Computed values

As measured, BaF2 (Fm-3m) has a band gap of 10.5 eV. We ran vdW-DF on cubic BaF₂ in No. 225 and found that its calculated band gap is 6.58 eV.
When Ca₂Co₃Ru₃B₄ in No. 44 is calculated with DFT-r2SCAN, the density is 7.01 g/cm³, the cohesive energy is 5.40 eV/atom and the states at Fermi level is 0.55 per eV per atom.
We ran DFT-PBE on CsRh₂SbAs (001) in No. 107 and found that its surface energy is 0.23 J/m2.
We ran PET-OMat-S (machine-learned potential) on Ti₃CN in No. 160 and found that its formation energy is -1.16 eV/atom.
We ran AM05 on CaCAs₂ in No. 166 and found that its calculated smallest direct gap is 0.607 eV.
We ran PET-OMat-S (machine-learned potential) on InAl₃Sb₄ in No. 215 and found that its mean lattice thermal conductivity at 300 K is 16.12 W/(m K) and its mean lattice thermal conductivity at 300 K with a single isotope of each element is 16.28 W/(m K).
When cubic CaZrF₆ is calculated with DFT-r2SCAN, the volume is 19.4 Å³/atom.
When PaO₂F in No. 156 is calculated with r2SCAN+rVV10, the magnetic moment is 0.00 μB/atom.
In experiments on unstrained BN (h-BN, P63/mmc), the thermal conductivity is 602 W/(m K) (in the basal plane, 298 K, trilayer, uncertainty 247). In experiments on unstrained BN (hexagonal, P63/mmc), the thermal conductivity is 1.7 W/(m K) (polycrystal, along c, 298 K, pyrolytic BN, textured). In experiments on unstrained BN (zinc blende, F-43m), the thermal conductivity is 7.4 W/(cm K) (300 K, highest experimentally achieved). We ran DFT-PBEsol on w-BN (-1% (10-10) biaxial strain) and found that its lowest optical phonon at the zone centre (negative if imaginary) is 468.4 cm⁻¹, its mean lattice thermal conductivity at 300 K is 792.3 W/(m K), its lattice thermal conductivity across the c axis at 300 K is 808.0 W/(m K), its lattice thermal conductivity along the c axis at 300 K is 760.9 W/(m K) and its mean lattice thermal conductivity at 300 K with a single isotope of each element is 1446 W/(m K).
When Rb₂CoMnO₄ in No. 82 is calculated with r2SCAN+U, the magnetic moment is 0.00 μB/atom.
We ran DFT-r2SCAN on Zr₂Cu₂Pb in No. 127 and found that its bulk modulus is 120 GPa.
Experimentally, H4FeO2Cl2 (C2/m) has a volume of 12.57 Å³/atom (diffraction). When rokühnite (H₄FeO₂Cl₂) is calculated with rSCAN (remark: doubtful: it relaxed to a cell whose proportions differ from the given one's by over 8%), the volume is 11.9 Å³/atom.
We ran DFT-r2SCAN on Ca₂FeN₂ in No. 72 and found that its largest atomic moment is 3.07 μB, its magnetisation is 0.00 T and its lead of parallel spins over the best other order is -7.3 meV per magnetic atom.
We ran DFT-r2SCAN on HfNiSi in No. 216 and found that its hole mass (harmonic mean over directions) is 0.626 m_e.
We ran DFT-HSE06 on RbAsF₆ in No. 148 and found that its calculated band gap is 8.25 eV.
We ran DFT-r2SCAN on Li₂Ca₅B₂N₆ in No. 5 and found that its density is 2.63 g/cm³, its energy above competing phases is 28 meV/atom and its cohesive energy is 4.77 eV/atom.
When WOsB6 in Imm2 is calculated with DFT-PBE, the density is 10.63 g/cm³, the energy above competing phases is 25 meV/atom, the cohesive energy is 7.02 eV/atom and the states at Fermi level is 0.19 per eV per atom.
When CsCu2F7 in Pmc21 is calculated with DFT-r2SCAN, the density is 4.61 g/cm³, the energy above competing phases is 14 meV/atom and the cohesive energy is 3.44 eV/atom.
When CdZnTe₂ in No. 160 is calculated with DFT-PBEsol, the shear modulus (Hill average) is 17.88 GPa, the Young's modulus (Hill average) is 47.32 GPa, the elastic constant C11 is 70.86 GPa, the elastic constant C12 is 31.52 GPa and the elastic constant C13 is 29.28 GPa.
When Be5Co in F-43m is calculated with PET-OMAD-S (machine-learned potential), the shear modulus (Hill average) is 116.3 GPa, the Young's modulus (Hill average) is 275.5 GPa, the elastic constant C11 is 284.8 GPa, the elastic constant C12 is 75.62 GPa, the elastic constant C44 is 124.9 GPa and the Poisson's ratio (Hill average) is 0.184.
We ran PBE+SOC on rock-salt ScSb in No. 225 (at 6 GPa) and found that its density of states within about 0.2 eV of the Fermi level is 0.183 states/eV per atom and its mean Fermi velocity is 7.279 10⁵ m/s.
Measurements on GaP (F-43m) find a hole mass of 0.6 m_e (single value), a shear modulus of 56.5 GPa, a Young's modulus of 142 GPa, a C11 of 140.5 GPa (quoted from Yogurtcu et al. 1981), a C12 of 62.03 GPa and a C44 of 70.47 GPa (single crystal, 300 K). We ran DFT-PBEsol on 3C-GaP and found that its hole mass (harmonic mean over directions) is 0.206 m_e, its shear modulus (Hill average) is 53.18 GPa, its Young's modulus (Hill average) is 131.9 GPa, its elastic constant C11 is 134.3 GPa, its elastic constant C12 is 59.98 GPa and its elastic constant C44 is 67.62 GPa.
We ran DFT-r2SCAN on CeGd2NpO6 in Pm and found that its density is 8.78 g/cm³, its energy above competing phases is 36 meV/atom and its cohesive energy is 6.93 eV/atom.
When MgIn₂F₄ in No. 44 is calculated with DFT-r2SCAN, the magnetic moment is 0.00 μB/atom.